DFT results

We ran r2SCAN+rVV10 on CaVP2Se6 (R3) and found that its volume is 24.6 Å³/atom.
We ran DFT-PBEsol on delafossite CuRhO2 and found that its volume is 11.5 Å³/atom. As measured, it has a volume of 11.71 Å³/atom (diffraction).